Computed values

r2SCAN predicts that cubic VTc (space group Pm$\bar{3}$m, No. 221) has a Fermi velocity of 6.90 10⁵ m/s.
r2SCAN predicts that tetragonal ZnVF$_{4}$ (space group I4$_{1}$md, No. 109) has a density of 4.45 g/cm³, an energy above competing phases of 23 meV/atom and a cohesive energy of 4.42 eV/atom.
r2SCAN predicts that triclinic Lu$_{2}$TiO$_{5}$ (space group P$\bar{1}$, No. 2) has an electronic permittivity of 4.49, a lowest optical vibration at Γ of 74 cm⁻¹, a highest vibration at Γ, with the longitudinal shift of 814 cm⁻¹ and a mean frequency of the polar vibrations of 191 cm⁻¹.
PBE predicts that the (10-10) surface of L11 PtAg (space group R-3m) (4.1 Å film) has a mean distance to the nearest neighbour of 2.720 Å, a distance between the film's outermost nuclei of 2.604 Å and a shortest distance between two atoms of 2.625 Å.
DD-r2SCANH with spin-orbit coupling gives tetragonal Zn$_{2}$SnS$_{4}$ (space group I$\bar{4}$2m, No. 121) a computed band gap of 3.23 eV.
r2SCAN+rVV10 predicts that rhombohedral Se (space group R$\bar{3}$, No. 148) has a volume of 27.2 Å³/atom. In the lab, it shows a volume of 27.51 Å³/atom (diffraction).
PBE predicts that CaF2-type CoSi$_{2}$ (under uniaxial strain of +1% in the [111] direction, other dimensions fixed) has a lowest optical phonon at the zone centre (negative if imaginary) of 314.7 cm⁻¹.
HSE06 predicts that trigonal Li$_{2}$ThN$_{2}$ (space group P$\bar{3}$m1, No. 164) has a computed least direct gap of 3.46 eV.
r2SCAN gives wurtzite LiBr a density of 2.88 g/cm³, an energy above competing phases of -922 meV/atom and a cohesive energy of 3.20 eV/atom. In experiments on LiBr (Fm-3m), the cohesive energy is 622.48 kJ/mol (standard enthalpy of atomisation at 298 K). In experiments on LiBr (phase not stated), the density is 3.464 g/cm³ (298 K, cubic).
HSE06+D3 gives trigonal AgScTe$_{2}$ (space group P3m1, No. 156) a net moment of 0.00 μB/atom.
HSE06 gives hexagonal LiHCl$_{2}$ (space group P6$_{3}$/mmc, No. 194) a computed band gap of 6.97 eV.
PBE gives orthorhombic La$_{3}$Pt$_{4}$In$_{4}$ (space group Immm, No. 71) a bulk modulus of 90 GPa.
r2SCAN+U gives monoclinic MnSeO$_{3}$ (space group C2/m, No. 12) a density of 3.97 g/cm³.
PET-MAD, quasi-harmonic to first order, on a structure that the potential relaxed and DFT didn't predicts that ThGeF8 (space group Cm) has a mean linear thermal expansion at 300 K by a learned potential of 10.7 10⁻⁶/K, a mean linear thermal expansion from 300 to 1000 K by a learned potential of 12.1 10⁻⁶/K, a mean Grüneisen parameter at 300 K by a learned potential of 0.53 and a thermal pressure coefficient at 300 K by a learned potential of 1.19 MPa/K.
PBE0@PBE predicts that tetragonal ordered ZnS$_{0.5}$Se$_{0.5}$ (space group P$\bar{4}$m2, No. 115) (+1.5% (001) biaxial strain) has a computed smallest direct gap of 3.434 eV.
r2SCAN predicts that cubic NaBaH$_{3}$ (space group Pm$\bar{3}$m, No. 221) has a computed least direct gap of 3.21 eV.